Simulation summary

* ZnCd4S4Se in P1, -1.5% uniaxial strain along [010]: Stillinger-Weber (force field) V/N 24 A^3/atom
* Hg5SeTe4 in I-4m2: Stillinger-Weber (force field) V/N 33 A^3/atom
* BaPd2In2Ga in P4/mmm: r²SCAN V/N 24 A^3/atom
* Ga7AlS8 in P3m1: rVV10 V/N 22 A^3/atom
* ZnInGaSeS3 in P1: r²SCAN V/N 24 A^3/atom
* Zr2GaSi in Amm2: r²SCAN V/N 18 A^3/atom
* La2Ag2Ga in C2/m: r²SCAN V/N 26 A^3/atom
* Pt2AgCuAl6 in P3m1: r²SCAN V/N 16 A^3/atom
* GaSb in R-3m: r2SCAN+rVV10 V/N 29 A^3/atom
* Nb2Mo5W5 in P2/c, (001) biaxial strain, ε = -0.5%: CHGNet 0.3.0 (machine-learned potential) V/N 16 A^3/atom
* Ti6SeO5 in P-62m, (10-10) biaxial strain, ε = -1%: r²SCAN V/N 11 A^3/atom
* Ca2PtAu in Fm-3m: LDA V/N 20 A^3/atom
* SnPb2Si13 in P-42m, -2.4% biaxial strain in the (001) plane: GFN1-xTB (tight binding) V/N 24 A^3/atom
* AuO in P21/c: AM05 V/N 14 A^3/atom
* La2RuAgC in P4/mmm: r²SCAN V/N 22 A^3/atom
* KCaBrCl4 in Pna2_1: HSEsol V/N 32 A^3/atom
* BaSnTeO6 in P312: r²SCAN V/N 16 A^3/atom
* CdTlAs3O6 in R3: r²SCAN V/N 20 A^3/atom
* Na2Zn3(SeO3)4 in C2/c: GGA-PBE V/N 15 A^3/atom; vs observed: volume 14.16 Å³/atom (293 K, diffraction)
* MgTlO6Br in P312: r²SCAN V/N 12 A^3/atom
* CoCu3 in Pm-3m, spin-parallel state: GGA-PBEsol V/N 11 A^3/atom
* CaAs4 in P2_1/c: r²SCAN V/N 27 A^3/atom
* PdAg7 in Fm-3m: HISS V/N 17 A^3/atom
* La2Mg3 in P4/mmm: r²SCAN V/N 30 A^3/atom
* Ti2Rh2Co2ZnAl in P-4m2, P-4m2-ordered, unlike-pair fraction 33%: r²SCAN V/N 13 A^3/atom
* BaZr(AsO4)2 in P-3: r²SCAN V/N 16 A^3/atom
* Hf2V2C3 in R-3m: r²SCAN V/N 12 A^3/atom
* Pd3Pt2Sn2 in C2/m: r²SCAN V/N 17 A^3/atom
* Mn2Zn3Al3 in Pmmm: GGA-PBEsol V/N 13 A^3/atom
* Hf2MnFe in P4/mmm: r²SCAN V/N 17 A^3/atom
* Li2MgCrRe2B6P12 in Cm: r²SCAN V/N 14 A^3/atom
* NbVMo2 in Pmma: r²SCAN V/N 16 A^3/atom